Calculated properties

DFT-HSE06 run on 4H-SiC in P6₃mc, No. 186, complex formed by a boron substitutional on carbon and a sulfur substitutional on carbon (remark: shallow levels aren't counted) finished: highest thermodynamically stable charge state = 1 e, lowest stable charge state = -1 e
DFT-PBEsol run on Hg₂Ru₆Ta₁₁ in I4/mmm, No. 139 finished: calculated bandgap energy = 0.00 eV
r²SCANh run on PaKO₃ in R3̄c, No. 167 finished: net magnetic moment μ = 0.00 μ_B/atom
DFT-r2SCAN run on wurtzite AlAs finished: mean atomic volume = 22.9 Å³/atom [lab value: AlAs (F-43m): volume 22.67 Å³/atom (diffraction)]
DFT-r2SCAN run on Ga₃Cu₄PdLa₂ in P4̄m2, No. 115 finished: compression modulus = 96 GPa
DFT-HSE06 run on Rb3IrO4 in I4/mmm finished: largest unsigned sphere-projected magnetic moment among iridium sites = 0.69 Bohr magnetons, largest unsigned sphere-projected magnetic moment among oxygen sites = 0.22 Bohr magnetons
r²SCAN+rVV10 run on 1T-TiSe₂, carbon substitutional on selenium, 1/18 substitution finished: near-Fermi-level density of states (DOS, window half-width ≈ 0.4 eV) = 0.248 states/eV per atom
SG4 run on Hg₃MgS₂Te₂ in Pm, No. 6 finished: mean atomic volume = 29.2 Å³/atom
r²SCAN+rVV10 run on Rh₂CaO₄ in Pnma, No. 62 finished: electron DOS mass = 1.09 m0, DOS effective mass md* for holes = 8.97 m0, smallest vertical gap to the next band up among states near the conduction band edge = 0.40 eV, effective electron mass mn* in the direction of lowest mass = 1.05 m0, electron effective mass in the heaviest direction = 1.28 m0, splitting between the spin-up and spin-down conduction band minima = 0.00 eV
r²SCAN+U run on CrZnBi₂O₆ in Cm, No. 8 finished: abs(m_spin) on Cr (SOC) = 1.60 Bohr magnetons
PET-OMat-S (machine-learned potential) run on MnNi2In3 in P4/mmm, at 4.5 GPa finished: mean atomic volume = 15.1 Å³/atom
DFT-r2SCAN run on Hf5Sn3 in P63/mcm finished: unscreened Drude plasma frequency ħω_p = 2.66 eV, smallest principal Drude plasma energy ħω_p = 2.22 eV, ħω of the lowest plasmon = 16.47 eV, percentage of solar radiation absorbed by an opaque slab = 48 %, light transmittance τv of a 10 nm layer = 21 %, bandwidth of hyperbolic dispersion = 0.00 eV
r²SCAN+U run on Ta₂CoSr₃O₉ in P3̄m1, No. 164 finished: electron density-of-states effective mass = 0.80 m0, effective density of states in the conduction band at room temperature = 1.8e+19 cm^-3, E(next same-spin CB) − E(lowest CB) = 0.58 eV, effective mass (holes) = 6.6 m0, density-of-states mass md* for holes = 7.6 m0, effective density of states in the valence band at room temperature = 5.3e+20 cm^-3
r²SCAN+U+rVV10 run on MnNa₂I₂Cl₂ in C2/m, No. 12 finished: Mn–Cl nearest-neighbor distance = 2.45 Å, Na–Cl nearest-neighbor distance = 2.73 Å, Mn–I nearest-neighbor distance = 2.99 Å
DFT-r2SCAN run on Sn₂AgBa in Cmcm, No. 63 finished: free-carrier plasma frequency = 4.09 eV, root mean square (RMS) electron velocity on the Fermi surface = 7.07 ×10⁵ m/s, ρ0 × λ = 22.6 ×10⁻¹⁶ Ω m², ħω_p,min = 1.77 eV, maximum plasma frequency = 4.92 eV, resistivity–mean free path product along the best axis = 16.0 ×10⁻¹⁶ Ω m²
DFT (LDA) run on PdFe₃B₂ in Fmm2, No. 42 finished: net magnetic moment μ = 1.02 μ_B/atom
DFT-r2SCAN run on CoFe₃ in Pmma, No. 51 finished: electric field gradient (EFG) Vzz at cobalt nuclei = -1.49 ×10²¹ V/m², EFG asymmetry parameter η at the Co site = 0.23, Co quadrupolar coupling magnitude = 15.2 MHz, highest Co NQR frequency = 3.23 MHz
the study of doping limits (r²SCAN+rVV10, against HSE06's band edges) run on β-SrCN₂ in R3̄m, No. 166 finished: upper limit of the Fermi level under n-type doping, measured down from the CBM = -0.59 eV, p-type doping limit relative to the valence band maximum = 1.11 eV
DFT-PBEsol run on epsilon1-Cu₃Ge in Pmmn, No. 59, uniaxial strain ∥ [100]: +2%, transverse dimensions constant finished: near-Fermi-level density of states (DOS, window half-width ≈ 0.2 eV) = 0.273 states/eV per atom, ΔE vs. the undeformed cell = 2.950 meV/atom, uniaxial stress (tension positive) = 4.119 GPa
DFT-r2SCAN run on NiCu2Zn5 in I4/mmm finished: PDOS(EF) of nickel 3d orbitals per eV per atom of Ni = 0.55, PDOS(EF) of copper 3d orbitals per eV per atom of Cu = 0.070, PDOS(EF) of zinc 3d orbitals per eV per atom of Zn = 0.007
r²SCAN with spin–orbit coupling run on CaSr₈P₆ in R3̄, No. 148 finished: Eg (r2SCAN+SOC) = 0.92 eV
r²SCAN+rVV10 with HSE06 band edges run on P4mm PbTiO3(100) on P42/nmc HgI2(001) finished: hole barrier from PbTiO₃ into HgI₂ = 0.143 eV, electron barrier from HgI₂ into PbTiO₃ = 1.23 eV
DFT-HSE06 run on IrNiCu₂O₆ in R3, No. 146 finished: largest unsigned sphere-projected magnetic moment among nickel sites = 1.68 Bohr magnetons, largest unsigned sphere-projected magnetic moment among copper sites = 1.00 Bohr magnetons, largest unsigned sphere-projected magnetic moment among iridium sites = 0.60 Bohr magnetons
r²SCAN+U run on PuKRbBr₆ in Cc, No. 9 finished: Pu atomic magnetic moment μ(Pu) = 4.03 Bohr magnetons
MEAM (force field) run on MnFe5Ni6 in Cmmm finished: min. optical phonon freq. at Γ (imag. as negative) = 103.9 1/cm
DFT-r2SCAN run on Zr₃Mg₄ in R3̄m, No. 166 finished: G = 26 GPa, E-modulus = 68 GPa
DFT-r2SCAN run on CoMgY in Cmcm, No. 63 finished: mean-field critical temperature = 1410 K, Curie–Weiss temperature = 1190 K, energy span of the magnon dispersion = 1550 meV, max. magnon speed = 95 km s⁻¹
DFT-PBEsol run on Fe₂Sr₂As₂N in C2/m, No. 12 finished: mean As–neighbor distance (3 nearest neighbors) = 2.339 Å
an estimate of Ce³⁺'s light (r²SCAN+U ΔSCF and a learned potential's force constants) run on SrSCl in Immm, No. 71 finished: predicted Stokes shift ΔS of the Ce³⁺ activator = 0.17 eV, est. emission FWHM per band (Ce³⁺ doublet, 300 K) = 163 meV
DFT-HSE06 run on YSrBa₂ in Cmmm, No. 65 finished: near-Fermi-level density of states (DOS, window half-width ≈ 0.2 eV) = 1.053 states/eV per atom, Fermi velocity averaged over the Fermi surface = 2.440 10⁵ m/s
r²SCAN with HSE06 band edges run on AlAs(110) contacted by Sc₅Sn₃ (remark: this method failed its lab check) finished: electron injection barrier = 0.31 eV, hole injection barrier = 1.68 eV
DFT-r2SCAN run on TlPdY in P6̄2m, No. 189 finished: enthalpy of formation = -0.73 eV/atom